First-principles data

We ran r²SCAN on ilmenite-type ZnGeO3 in R-3 and found that its average volume per atom is 10 Å3/atom.

Experimentally, N2 (Pa-3) has an optical gap of 8.5 eV (film, 6 K, VUV absorption). When N in P-1 is calculated with BEEF-vdW, the calculated bandgap is 6.9 eV.

When Ca4Ti3SnSi4O20 in P-1 is calculated with r²SCAN, the Fröhlich α (holes) is 6.92 and the mean polar LO phonon energy is 74 meV.

We ran r2SCAN+rVV10 on an Ag(111) [Fm-3m]/Al2O3(01-12) [R-3c] stack and found that its minimum atom–atom distance between film and substrate is 2.38 Å and its dipole-induced potential shift at the interface is 0.498 eV.

When the junction between MgS and MgS0.75Se0.0625Te0.1875 grown on Zn0.9375Cd0.0625Se(001) is calculated with HSE06 + SOC, the conduction band offset Ec(MgS0.75Se0.0625Te0.1875) − Ec(MgS) is -0.0444 eV, the valence band offset Ev(MgS) − Ev(MgS0.75Se0.0625Te0.1875) is -1.22 eV, the calculated Eg(MgS) is 4.50 eV and the calculated Eg(MgS0.75Se0.0625Te0.1875) is 3.24 eV.

We ran r²SCAN on La2RhCuZn4 in Amm2 (remark: metallic, and in good metals electrons carry most of the heat) and found that its B/G ratio is 2.99, its longitudinal sound velocity vL is 3.78 km s⁻¹, its shear-wave speed cs is 1.82 km s⁻¹, its average sound velocity is 2.04 km s⁻¹, its ΘD is 227 K and its κ_min is 0.57 W/(m K).

We ran r²SCAN on CrNb4C2S4 in P2/m and found that its plasma frequency ωp is 2.84 eV, its rms Fermi velocity ⟨v_F²⟩^(1/2) is 3.51 ×10⁵ m/s, its ρλ is 22.9 ×10⁻¹⁶ Ω m², its lowest Drude plasma frequency is 2.13 eV, its maximum Drude plasma frequency is 3.23 eV and its product of bulk resistivity and mean free path (ρ0λ) along the optimal axis is 18.7 ×10⁻¹⁶ Ω m².

When In4SnSe8 in R3m (at 600 K) is calculated with r2SCAN+rVV10, the upper cut-off frequency enclosing 50% of the integrated spectral thermal conductivity κ(ω) for 100 nm grains is 28 cm-1 and the upper cut-off frequency enclosing 90% of the integrated spectral thermal conductivity κ(ω) for 100 nm grains is 86 cm-1.

We ran r2SCAN+rVV10+SOC on the (010) face of Ta3Al in Cmcm (thickness t = 14.2 Å) and found that its D(E) averaged from about 0.2 eV below to about 0.2 eV above EF is 0.737 states/eV per atom.

When a Cu(001) coating on polar orthorhombic hafnia-structured HfO2(100) is calculated with r2SCAN+rVV10 with HSE06 band edges, the Schottky barrier to the conduction band is 1.81 eV.

When ordered Am2Zr1.5Ti0.5O7 in R-3m is calculated with r²SCAN, the conduction-band effective mass parallel to the ab plane is 11 mₑ and the electron effective mass along the c axis is 8.9 mₑ.

We ran rev-vdW-DF2 on NbAs in I4_1md and found that its Voigt–Reuss–Hill shear modulus is 87.48 GPa, its aggregate Young's modulus Y (VRH) is 222.2 GPa, its C11 is 265.6 GPa, its C12 is 137.4 GPa, its C13 is 110.5 GPa and its C33 is 215.8 GPa.

When AlBS3 in Cmc21 is calculated with r2SCAN+rVV10, the mean on-site force constant Φii of Al is 180 N/m, the mean on-site force constant Φii of B is 216 N/m and the mean on-site force constant Φii of S is 193 N/m.

We ran r2SCAN+D3(BJ) on TaVAl in Imma and found that its D(E) averaged from about 0.4 eV below to about 0.4 eV above EF is 0.755 states/eV per atom.

When BaSrSn in P-62m is calculated with r²SCAN, the shear modulus of elasticity is 17.4 GPa, the elastic modulus (E) is 42.7 GPa, the ν is 0.23, the calculated density is 4.58 g cm⁻³, the bulk modulus under hydrostatic loading is 26.0 GPa and the elastic anisotropy index Aᵁ is 0.18.

When Sc3Mg2Hf2 in Cmmm is calculated with r²SCAN, the DOS(EF) (with SOC) is 0.66 per eV per atom and the cohesion energy calculated with SO coupling is 3.88 eV atom⁻¹.

We ran WC on the (0001) face of In2Te in P-3m1 (thickness t = 5.5 Å) and found that its surface electron affinity is 3.5 eV.

We ran r²SCAN on TiVMoTe4 in Cm and found that its calculated density is 6.87 g cm⁻³, its energy relative to competing phases is 79 meV/atom and its cohesive energy Ec is 3.96 eV atom⁻¹.

When GaSbO3 in R3m (external pressure of 1.5 GPa) is calculated with HSE, the calculated bandgap is 4.3 eV.

We ran GGA-PBEsol on Ti4MnAl3 in P4/mmm and found that its calculated density is 4.53 g cm⁻³, its energy relative to competing phases is 80 meV/atom and its density of states at the Fermi level is 1.19 per eV per atom.

We ran r²SCAN on Be2Ge3O8 in C2/m and found that its average volume per atom is 9 Å3/atom.

We ran r²SCAN on Y3CuGa3Sn2 in P-62m and found that its unscreened Drude plasma frequency ħω_p is 3.74 eV, its minimum unscreened ħω_p over polarizations is 3.64 eV, its ħω of the lowest plasmon is 13.97 eV, its total solar absorptance of an opaque surface is 42 %, its T_vis of a 10 nm film is 15 % and its hyperbolic window width is 0.00 eV.

We ran r²SCAN on Y2Cu3AuAl4 in P-4m2 (remark: metallic, and in good metals electrons carry most of the heat) and found that its B/G ratio is 2.22, its longitudinal sound velocity vL is 5.11 km s⁻¹, its shear-wave speed cs is 2.71 km s⁻¹, its average sound velocity is 3.03 km s⁻¹, its ΘD is 346 K and its κ_min is 0.86 W/(m K).

We ran MS0 on a neutral gallium interstitial (Ga_i) in BaGa in R-3m (barium-rich, 28 atoms/cell) (remark: doubtful: it includes the strain energy of another functional's geometry) and found that its formation energy E_f is 1.2 eV.

We ran r²SCAN on ThS2 in Fm-3m and found that its dNN(Th–S) is 2.89 Å.

We ran SevenNet-l3i5 (machine-learned potential) on CrMo2Si2C5 in P3m1 (remark: doubtful: it relaxed to a cell whose proportions differ from the given one's by over 8%; without LO-TO splitting) and found that its ω_max(Γ) is 913 cm-1.

We ran r²SCAN on Ca2Au2Al3 in C2/m and found that its unscreened Drude plasma frequency ħω_p is 4.70 eV, its minimum unscreened ħω_p over polarizations is 3.90 eV, its ħω of the lowest plasmon is 12.94 eV, its plasmonic quality factor −ε1/ε2 at 633 nm is 0.39, its total solar absorptance of an opaque surface is 38 % and its T_vis of a 10 nm film is 26 %.

When GdPt in Pnma is calculated with r²SCAN, the d(log moment)/d(log volume) is 0.07 and the bulk modulus under hydrostatic loading is 106 GPa.

We ran r2SCAN + SOC on positive charge carriers (holes) in YAgSeS in P2_1 and found that its largest ratio of power factor to scattering time at 600 K with a thermopower of at least 100 μV/K in magnitude is 8.4 ×10¹⁰ W/(m K² s).

When NaTe in Pbam is calculated with GGA-PBEsol, the average volume per atom is 28 Å3/atom.

We ran r²SCAN on Ba2InAlO5 in Imma and found that its electron effective mass is 0.32 mₑ.

We ran r²SCAN on Ba2PdZrO6 in Fm-3m and found that its mean on-site force constant Φii of Ba is 113 N/m, its mean on-site force constant Φii of Pd is 541 N/m, its mean on-site force constant Φii of Zr is 326 N/m and its mean on-site force constant Φii of O is 175 N/m.